First-principles data

GGA-PBEsol predicts that LuBiMoO₆ [Pca2₁, no. 29] has a minimum principal converse piezoelectric coefficient d with the field along the polar axis of -0.1 pC/N, a maximum thickness-shear electromechanical coupling coefficient k² of 14.4 %, a max. clamped-film piezoelectric constant e31,f of 0.87 C/m² and a highest thin-film figure of merit for energy harvesting (e31,f²/ε) of 3.4 GPa. LDA (VWN) gives rock-salt strontium monosulfide [Fm3̄m, no. 225] an effective mass of electrons of 0.40 m_0. In experiments on ScPO4 (I41/amd), the volume is 10.43 Å³/atom (diffraction). r²SCAN predicts that ScPO₄ (scandium(III) phosphate) [Cmcm, no. 63] has a volume of 11.8 A^3/atom. PET-OMat-S (machine-learned potential) gives Fe₆Co₅Ni [Cmmm, no. 65] a bulk modulus B of 172 GPa. SevenNet-0 (machine-learned potential) gives ferroelectric lithium metaniobate [R3c, no. 161] (+0.8% uniaxial strain along [11-20]) a total energy per atom referenced to zero strain of 0.264 meV per atom and a uniaxial normal stress (compression negative) of 0.955 GPa. r²SCAN gives Zr2H [P-3m1] a bulk modulus B of 105 GPa. SCAN predicts that La4BiSb3 [Pm-3m] (remark: doubtful: it includes the strain energy of another functional's geometry) has a formation energy referenced to the Fm3̄m phases of LaSb and LaBi of 1.878 meV per atom. Experiment gives bulk AgCl (Fm-3m) a smallest direct gap of 5.1 eV (roughly, at an unstated temperature, from the absorption edge). PBE0@PBE gives the (001) facet of chlorargyrite (silver monochloride) (10.9 Å film) a calculated direct gap E_g,dir of 4.564 eV. HSE predicts that Tl3BaInTe3 [Fmm2] has a calculated smallest valence-to-conduction band separation at the same k-point of 0.94 eV. r²SCAN+D3(BJ) predicts that a 2D sheet of AsPTe₃ [C2/m, no. 12] (2 layers) (remark: doubtful) has a cleavage energy of 0.46 J m-2. revPBE predicts that the (112̄0) facet of Y₂CH₂ [P3̄m1, no. 164] (7.3 Å film) has a calculated electronic band gap of 0.15 eV. r²SCAN gives RbAl₂F₇ [P2/c, no. 13] a calculated density of 3.58 g/cm³, a signed distance to the hull of all other phases (positive above) of 4 meV per atom and a cohesive energy (E_coh) of 5.14 eV/atom. r²SCAN gives NaSbSe₂ [C2/c, no. 15] a formation energy of -0.76 eV/atom. r²SCAN+rVV10 predicts that Cs₂Pt₃Po₄ [Fmmm, no. 69] has a calculated smallest valence-to-conduction band separation at the same k-point of 0.74 eV. GGA-PBE gives Nd₂CoAl₆ [Fm3̄m, no. 225] (remark: 4f moments left out) a magnetic moment of 0.00 Bohr magnetons per atom. r²SCAN gives LiPd₃H₂ [Pmm2, no. 25] a formation energy of -0.24 eV/atom. r²SCAN gives YPdIn₂ [Cmcm, no. 63] a shear modulus G of 41 GPa and a Young's modulus E of 107 GPa. r²SCAN+D3(BJ) gives a 2D sheet of InTe (indium(II) telluride) (two layers, parallel, Te over a hollow) an interlayer binding energy E_b of the two sheets of 0.230 J m-2. r²SCAN+D3 predicts that CsAgBi₂S₄ [Cmc2₁, no. 36] has a calculated density of 5.83 g/cm³ and a signed distance to the hull of all other phases (positive above) of 23 meV per atom. r²SCAN predicts that BiICl₂ [P2₁/m, no. 11] has an effective mass of electrons of 0.39 m_0. MS2 gives TiNb₃H₈ [Pm3̄m, no. 221] an average DOS within approximately ±0.4 eV of the Fermi level of 0.366 states/eV per atom and a formation energy referenced to the Fm3̄m phases of TiH₂ and NbH₂ of -0.819 meV per atom. r²SCAN+rVV10 predicts that USb₂O₆ [P3̄m1, no. 164] has a calculated density of 8.11 g/cm³ and a cohesive energy (E_coh) of 5.30 eV/atom. r²SCAN+U gives AgFe₂O₄ [C2/m, no. 12] a calculated density of 4.91 g/cm³, a signed distance to the hull of all other phases (positive above) of 144 meV per atom and a N(E_F) of 0.24 per eV per atom. r²SCAN predicts that Hg₃Nb₂Se₄ [Imm2, no. 44] has a magnetic moment of 0.01 Bohr magnetons per atom. r²SCAN+rVV10 predicts that LiBiSe2 [I41/amd] has a lowest optical phonon frequency of -26 cm^-1 and a highest optical phonon frequency for q → 0 including the nonanalytic term of 255 cm^-1. GGA-PBEsol gives EuOS [Cmce, no. 64] a PBEsol energy gap between non-f states at the valency found in the Hubbard-I limit of 1.1 eV. GGA-PBEsol gives Ag2BC2 [I4/mmm] a calculated density of 6.825 g/cm³, an average nearest-neighbor distance of 1.764 Å, a lattice constant a of 3.078 Å, a c lattice constant of 12.87 Å and an average nearest-neighbor distance at the 5-coordinate Ag site of 2.363 Å. r²SCAN gives aragonite-type praseodymium orthoborate a calculated density of 5.51 g/cm³ and a signed distance to the hull of all other phases (positive above) of -94 meV per atom. PET-OMAD-S (machine-learned potential) gives YScTa₂O₈ [P2, no. 3] a transverse sound velocity v_t of the polycrystalline aggregate of 2.532 km s⁻¹ and a θ_D from the mean sound velocity of 369.2 K. As measured, LiZnAs (F-43m) has a = 5.939 Å (powder, X-ray diffraction) and a density of 4.58 g/cm³ (zincblende). GGA-PBEsol predicts that half-Heusler lithium zinc arsenide has a lattice constant a of 5.890 Å, a calculated density of 4.786 g/cm³ and an average nearest-neighbor distance of 2.551 Å. Measurements on NaSbS2 (C2/c) find an optical gap of 1.73 eV (at room temperature, by diffuse reflectance, on a powder). HSE gives NaSbS₂ (sodium metathioantimonite) [R3̄m, no. 166] a calculated electronic band gap of 1.54 eV. GGA-PBE predicts that NbW3 [Pm-3m] (on the lattice of NbIr3) has an average DOS within approximately ±0.2 eV of the Fermi level of 1.281 states/eV per atom, a ⟨v_F⟩ of 3.988 10⁵ m/s, a single-crystal elastic constant C12 of 563.7 GPa and a single-crystal elastic constant C44 of -197.2 GPa.